DFT results

1. Cs2P4O11 in C2: r²SCAN volume 18.1 Å³/atom
2. α-Al: PBEsol volume 16.2 Å³/atom; vs experiment: volume = 16.60 Å³/atom (diffraction)
3. AuAg2Sb in P-3m1: PET-MAD-S 1.6 (machine-learned potential) volume 20.0 Å³/atom
4. 3C-SiC in F-43m, +3% uniaxial strain along [111]: CHGNet 0.3.0 (machine-learned potential) volume 10.6 Å³/atom; vs experiment: unstrained SiC (F-43m): volume = 10.35 Å³/atom (diffraction)
5. rocksalt SrS: r²SCAN volume 27.7 Å³/atom; vs experiment: volume = 27.27 Å³/atom (diffraction)
6. AgCuTi2 in P3m1: PBEsol volume 15.5 Å³/atom
7. Al2Ge2O7 in C2/m: HSE06 volume 10.7 Å³/atom; vs experiment: Al2Ge2O7 (C2/c): volume = 11.39 Å³/atom (diffraction)
8. TmAu3 in Pmmn: PBE volume 19.6 Å³/atom; vs experiment: volume = 18.83 Å³/atom (diffraction)